formula  space group  case  functional  remark  result  lab value
RbFe(S<sub>2</sub>O<sub>3</sub>)<sub>2</sub>  C2/m  -  r2SCAN+U  -  magnetic moment 0.0 μB per atom  -
Li<sub>3</sub>Cd<sub>2</sub>Cl<sub>7</sub>  P-1  -  r2SCAN+rVV10  -  calculated least direct gap 4.58 eV  -
Na<sub>2</sub>HgO<sub>2</sub>  I4/mmm  -3% (001) biaxial strain  DFT (PBE)  -  calculated band gap 1.7 eV  -
GaAlN<sub>2</sub>  R-3m  +1.6% [0001] uniaxial strain  DFT (PBEsol)  -  bulk modulus 236 GPa  -
monoclinic HfO<sub>2</sub>  -  -  DFT (PBE)  -  lattice constant a 5.161 Å; lattice constant b 5.212 Å; lattice constant c 5.352 Å; β of the conventional cell 99.66 °  a = 5.117, b = 5.175, c = 5.291 Å (on the paper's own axes)
BaRhIrP<sub>2</sub>  I-4m2  -  DFT (PBEsol)  -  phonon-limited resistivity at 300 K along the best direction 31.61 μΩ cm; ratio of the highest to the lowest resistivity by direction 1.08; phonon-limited resistivity at 77 K by Ziman's formula 5.08 μΩ cm; rise of the phonon-limited resistivity with temperature at 300 K 0.37 % per K; Drude lifetime of the electrons at 300 K 8.2 fs; plasma energy in PBEsol 4.29 eV  -
TiTa<sub>2</sub>N<sub>3</sub>  P-6m2  -  MACE-MPA-0 (machine-learned potential)  -  formation energy -1.2 eV per atom  -
Zr<sub>3</sub>AlC<sub>2</sub> MAX phase  P6<sub>3</sub>/mmc  -  r2SCAN, for the best-conducting or the mean polarisation  above a zero of ε1 at 1.44 eV that is too damped to count  energy of the lowest plasmon for the best-conducting or the mean polarisation 16.61 eV  -
BeHfF6  C2/c  -  DFT (r2SCAN)  without LO-TO splitting  highest zone-center phonon 846 cm⁻¹  -
RhO(OH)  Fdd2  -  r2SCAN+D4  -  calculated least direct gap 1.69 eV  -
La<sub>2</sub>Mn<sub>2</sub>SiO<sub>7</sub>  P-42<sub>1</sub>m  double counting: following, kelvin: 600  PBEsol+DMFT at 600 K  -  magnetic ions' share of the states at the poorer edge of the gap by DMFT, taken as 0 if there is no gap or a wide band sets it 17 %  -
PrMg<sub>12</sub>  I4/mmm  -  DFT (r2SCAN)  -  density 2.32 g/cm³; energy above competing phases -5 meV/atom; states at Fermi level 0.30 per eV per atom  -
Rb<sub>3</sub>AgO<sub>2</sub>  C2/c  -  hybrid DFT (HSE06)  -  calculated band gap 2.5 eV  -
YScGaN<sub>3</sub>  P3m1  -  DFT (PBEsol)  -  density 5.869 g/cm³; mean distance to the nearest neighbour 2.237 Å; lattice constant a 3.231 Å; lattice constant c 7.686 Å; mean distance from the Ga site to its 6 nearest neighbours 2.199 Å  -
Rh<sub>8</sub>Ag<sub>4</sub>Te<sub>5</sub>  I4/m  -  DFT (r2SCAN)  -  formation energy -0.1 eV per atom  -
rhombohedral CrBr<sub>3</sub>  -  double counting: following, kelvin: 600  PBEsol+DMFT at 600 K  -  magnetic ions' share of the states at the poorer edge of the gap by DMFT, taken as 0 if there is no gap or a wide band sets it 62 %; mean lasting moment of the Cr atoms by DMFT 3.1 μB  -